First-principles data

formula; symmetry; case; method; remark; result; expt.
α-Si3N4; P31c; H substituting for N, 2a (0, 0, 0.29); HSE; further charges may be stable; "transition level ε(0/+2) measured from the VBM 1.63 eV; transition level ε(0/+2) measured down from the CBM 4.51 eV; transition level ε(-2/0) measured from the VBM 4.23 eV; transition level ε(-2/0) measured down from the CBM 1.91 eV"; -
C16H22La2O14P4; P-1; -; r2SCAN+rVV10; -; formation energy -1.04 eV per atom; -
La8RuPd2; C2/m; Ru-99 Moessbauer spectrometry; r²SCAN; -; Ru Mössbauer isomer shift with respect to ruthenium metal 0.38 mm/s; -
LiInSe2; Pna21; Mg substituting for In; r2SCAN+rVV10 with HSE06 band edges; -; "transition level ε(-1/0) measured from the VBM 0.55 eV; transition level ε(-1/0) measured down from the CBM 2.10 eV"; -
Nb2CSb MAX phase; P63/mmc; -; r²SCAN; -; "distance between the nearest niobium and carbon atoms 2.24 Å; distance between the nearest niobium and antimony atoms 2.89 Å"; -
Rb8Au2O3; C2/m; -; HSE; -; calculated energy band gap 1.79 eV; -
ordered GeSe0.875S0.125; P-1; Gd substituting for Ge, Wyckoff site 2i, x = 0.33, y = 0.73, z = 0.63; r2SCAN+rVV10 with HSE06 band edges; "further charges may be stable; 4f levels left out"; transition level ε(0/+1) measured down from the CBM 0.01 eV; -
Y6AgTe5; C2/m; -; r2SCAN+rVV10; -; "L* value 60; color coordinate a* 8; b* 10; metric chroma C*ab 13"; -
UFeSn; P-62m; -; r²SCAN; doubtful; "mean density of states in a window of roughly ±0.2 eV centred on EF 1.186 states/eV per atom; degree of spin polarisation around EF 79.64 %; largest single-site spin moment (m_max) 2.727 μB"; -
Rb3Tl2I5; C2/m; I vacancy, site 2c at 0 0 0.5; DD-RSH-CAM; -; "transition level ε(0/+1) measured from the VBM 3.54 eV; transition level ε(0/+1) measured down from the CBM 1.27 eV; transition level ε(-1/0) measured from the VBM 3.91 eV; transition level ε(-1/0) measured down from the CBM 0.89 eV"; -
Be(H2PO2)2; P41212; Al substituting for Be, host decomposition products as atomic reservoirs; r2SCAN+rVV10 with HSE06 band edges; -; "formation energy at the VBM for charge state +1 -2.20 eV; formation energy at the VBM for charge state 0 3.43 eV; formation energy at the VBM for charge state -1 9.21 eV"; -
AgAuPdSn; P3m1; (11-20) surface, 6.2 Å film; GGA-PBEsol; -; mean density of states in a window of roughly ±0.2 eV centred on EF 0.423 states/eV per atom; -
cubic Na3PS4; -; -; r²SCAN; -; "powder d_eff 8.38 pm/V; maximum second-order NLO coefficient d for co-polarized fundamental and SH waves 11.4 pm/V; refractive index n 1.978; Miller's ratio 0.340 pm/V"; -
ZrCu7Ga5; Imm2; -; r²SCAN; -; "elastic stiffness C44 63.7 GPa; elastic stiffness C55 77.3 GPa; elastic stiffness C66 73.7 GPa"; -
HgVBr3; P-1; -; HSE; -; magnitude of the largest V magnetic moment within atomic spheres 1.84 μB; -
Ba2CuSe3; Immm; -; HSE; -; lowest zone-center optical phonon frequency (negative if imaginary) 50.73 1/cm; -
NaCl-type DySb; -; (100) surface plane; r²SCAN; -; work function 4.11 eV; -
HoAu2In; Fm-3m; -; r²SCAN; -; phonon cutoff energy 17 meV; -
InCr(BF4)F2; P1; -; r2SCAN+U and HSE06; -; "maximum longitudinal piezoelectric modulus e 0.47 C/m2; maximum longitudinal piezoelectric strain constant 31.6 pC/N; largest shear component of the piezoelectric strain tensor 65.5 pC/N; magnitude of the hydrostatic piezoelectric strain constant 21.6 pC/N; maximum longitudinal g coefficient 426 mV m/N; max. coupling kt² 13.1 %"; -
Fr5CuSb2; R-3m; -; r2SCAN+rVV10; -; "size of the Sb NMR quadrupolar coupling CQ 1.75 MHz; highest NQR transition frequency for Sb 0.526 MHz"; -
Y5Ni; C2/m; -; r²SCAN; -; net magnetization 0.00 μB/atom; -
CdHf3N4; Pm-3m; -; r2SCAN, from the Fermi surface; -; mean plasma energy ħω_p 6.37 eV; -
2D heterostructure Mo0.75W0.25S2/WSe2; -; -; r2SCAN+rVV10 with HSE06 band edges; -; band offset CBM(Mo0.75W0.25S2) − CBM(WSe2) -0.557 eV; -
1T-HfSe2; -; -; HSE06+D3(BJ); -; calculated direct gap Eg,dir 2.240 eV; smallest direct gap = 2.02 eV (1T, reflectivity)